DFT results

r2SCAN meta-GGA predicts that Rh₇Ca₃B₂ (R3̄m) has a K0 of 144 GPa. r2SCAN meta-GGA gives CaIrPtGa2 (P4/nmm) an interband part of Im ε(ω) at a photon energy of 3 eV of 8.3 and an interband part of Im ε(ω) at a photon energy of 5 eV of 5.7. r2SCAN meta-GGA gives CrHfSi₂C₄ (P3m1) (on the lattice of HfMoSi2C4) a net magnetization of 0.25 μB per atom. r2SCAN+rVV10 gives ZrB₁₂(110) on a Ba₃MgNb₂O₉(112̄0) substrate a shortest interfacial contact distance of 1.40 Å and an interface dipole barrier of 2.32 eV. r2SCAN shifted to the HSE06 gap gives ordered LiCd₀.₅Zn₀.₅P (R3m) a calculated absorption onset energy minus bandgap of 0.06 eV, a direct-transition absorption onset at α = 10 × 10⁴ cm⁻¹ of 2.77 eV, a linear absorption coefficient (direct transitions, 589 nm) of 3.1 per μm and a η_max of an ideal 0.5 μm thick solar cell (direct transitions only) of 24.4 %. EAM (force field) predicts that CuNiTa (P6̄m2) has a cell volume per atom of 13.3 Å³/atom. r2SCAN with HSE06's shift gives amorphous Al67La33 oxynitride with 43% N (remark: a learned potential made the glass) a calculated optical band gap (Tauc) of 3.86 eV and an index of refraction at 633 nm of 2.068. r2SCAN+rVV10 and r2SCAN predicts that Al₂SiTe (I4̄2d) has an elastic constant C11 of 89.2 GPa, an elastic constant C12 of 45.0 GPa, an elastic constant C13 of 44.4 GPa, an elastic constant C33 of 93.3 GPa, an elastic constant C44 of 41.4 GPa and an elastic constant C66 of 41.9 GPa. DD-RSH-CAM predicts that substitutional As on the Se site (site 1 of 2) in Ga₂Ag₂Se₃Po (C2) (1 in 12) (remark: doubtful) has a calculated largest eigenvalue gap in the neighborhood of the Fermi level of 0.454 eV and a total spin moment ms of the cell of 1 Bohr magnetons. r2SCAN + spin-orbit coupling predicts that conduction-band electrons in AlAgTeS (Cc) has a (PF/τ)_max (600 K, abs(S) ≥ 100 μV/K) of 4.7 ×10¹⁰ W/(m K² s) and a (PF/τ)_max (900 K, abs(S) ≥ 100 μV/K) of 12 ×10¹⁰ W/(m K² s). r2SCAN meta-GGA predicts that phosphorus nitride imide (P2₁2₁2₁) has an elastic constant C11 of 159 GPa, an elastic constant C12 of -25.9 GPa, an elastic constant C13 of 44.2 GPa, an elastic constant C22 of 140 GPa, an elastic constant C23 of 76.5 GPa and an elastic constant C33 of 165 GPa. r2SCAN meta-GGA predicts that NiTa₄H₅ (Pbcm) has a shear elastic modulus of 55 GPa and a Young's modulus of elasticity of 150 GPa. r2SCAN+rVV10 gives C₁₈H₁₄Cl₂OTi (P1̄) an average Bader charge of Ti of 2.00 e, an average Bader charge of H of 0.07 e, an average Bader charge of C of -0.04 e, an average Bader charge of O of -1.17 e and an average Bader charge of Cl of -0.61 e. r2SCAN meta-GGA gives a-B₇Co₆₇Hf₁₇Si₉ (remark: a learned potential made the glass) a mass density (ρ) of 9.970 g cm⁻³ and an energy of formation ΔEf of -0.148 eV atom⁻¹. r2SCAN meta-GGA gives Ir₃MgLa₂Si₄ (P4̄m2) (remark: metallic, and in good metals electrons carry most of the heat) a K/G of 2.57, a longitudinal sound velocity of 4.92 km/s, a sound velocity vT (shear mode) of 2.49 km/s, an average speed of sound of 2.79 km/s, a Debye temperature (ΘD) of 315 K and a lower limit of lattice thermal conductivity of 0.79 W m⁻¹ K⁻¹. r2SCAN+rVV10 with HSE06 band edges gives a native Te interstitial in ordered Mg₀.₁₂₅Cd₀.₈₇₅Te (F4̄3m) an ε(2+/+) − Ev of 0.19 eV, an Ec − ε(2+/+) of 1.56 eV, an ε(+/0) − Ev of 0.39 eV and an Ec − ε(+/0) of 1.37 eV. r2SCAN meta-GGA gives ordered TiGe₀.₅Si₁.₅ (C222₁) a mean coefficient of linear thermal expansion at 1000 K of 11.8 10⁻⁶/K and a mean coefficient of linear thermal expansion at 1300 K of 12.0 10⁻⁶/K. r2SCAN meta-GGA predicts that barium magnesium carbonate (R3̄) has a ΔHf of -2.33 eV atom⁻¹. Experimentally, BaMg(CO3)2 (R-3c) has a formation enthalpy of -2351 kJ/mol (298.15 K, temperature dependence of the solubility product). r2SCAN+U predicts that KFe₂HSe₄O₁₂ (P2) has an electron effective mass me* along the b direction of 6.4 mₑ. r2SCAN+rVV10 gives tin(II) sulfate (Pnma) (remark: without LO-TO splitting) a highest Γ-point phonon frequency of 1240 cm-1. HSEsol predicts that AlFe₂Zr (Immm) has a calculated Eg of 0.00 eV. r2SCAN meta-GGA gives Ru₅MgY₂B₂ (P4/mbm) a cell volume per atom of 14.5 Å³/atom. r2SCAN+rVV10 predicts that C₁₈H₁₂BrNO₃ (P1) has an energy separation between the two highest valence bands of 0.13 eV. r2SCAN meta-GGA gives PdNi₂Rb₂S₄ (Fmmm) a non-SOC r2SCAN band gap of 1.14 eV.